First-principles data

r2SCAN gives Sc$_{2}$PdCuGa$_{4}$ in Amm2 an imaginary dielectric function ε$_{2}$ (interband only) at 0.5 eV of 42, an imaginary dielectric function ε$_{2}$ (interband only) at 0.75 eV of 30, an imaginary dielectric function ε$_{2}$ (interband only) at 1 eV of 37, an imaginary dielectric function ε$_{2}$ (interband only) at 1.25 eV of 32, an imaginary dielectric function ε$_{2}$ (interband only) at 1.5 eV of 30 and an imaginary dielectric function ε$_{2}$ (interband only) at 2 eV of 24. r2SCAN gives Sc$_{2}$AgGa$_{2}$ in C2/m an EFG tensor eigenvalue V$_{zz}$ for Ag of 7.05 ×10²¹ V/m² and an asymmetry parameter η of the Ag EFG tensor of 0.37. r2SCAN gives B$_{2}$AsP in I$\bar{4}$2d a highest phonon frequency ω$_{max}$ of 793 cm^-1, a highest long-wavelength LO phonon frequency ω$_{LO}$ of 793 cm^-1, an arithmetic mean of the phonon frequencies of 495 cm^-1, a first-moment Debye temperature of 949 K, a largest gap in the phonon spectrum of 162 cm^-1 and a zero-point energy correction of 92.0 meV atom⁻¹. optPBE-vdW gives KLiSe in P$\bar{6}$m2 a mean atomic volume of 26.4 A^3/atom. As measured, KLiSe (P4/nmm) has a volume of 24.62 Å³/atom (diffraction). HSE06 predicts that Cs$_{2}$O in Fm$\bar{3}$m (on the lattice of Rb2O) has a calculated direct band gap of 3.022 eV. As measured, unstrained Cs2O (R-3m) has a smallest direct gap of 2.2 eV (powder, 4.2 K, optical absorption). PBEsol gives Zr3PO in R-3 (R-3 order with 25% unlike pairs) an electronic DOS in a window of about ±0.4 eV centered on the Fermi energy of 0.464 states/eV per atom. r2SCAN predicts that LaY$_{3}$V$_{4}$O$_{16}$ in C222 has an EFG tensor eigenvalue V$_{zz}$ for La of -3.39 ×10²¹ V/m², an asymmetry parameter η of the La EFG tensor of 0.13, a modulus of the lanthanum nuclear quadrupole coupling e²Qq/h of 16.9 MHz and a highest pure quadrupole resonance frequency of lanthanum of 3.61 MHz. r²SCAN with HSE06 band edges gives Ce substituting for Mg in MgSn$_{2}$O$_{5}$ in Cmcm (remark: further charges may be stable) a number of singly occupied orbitals in the +2 charge state of 0.00 and a number of singly occupied orbitals in the +1 charge state of 1.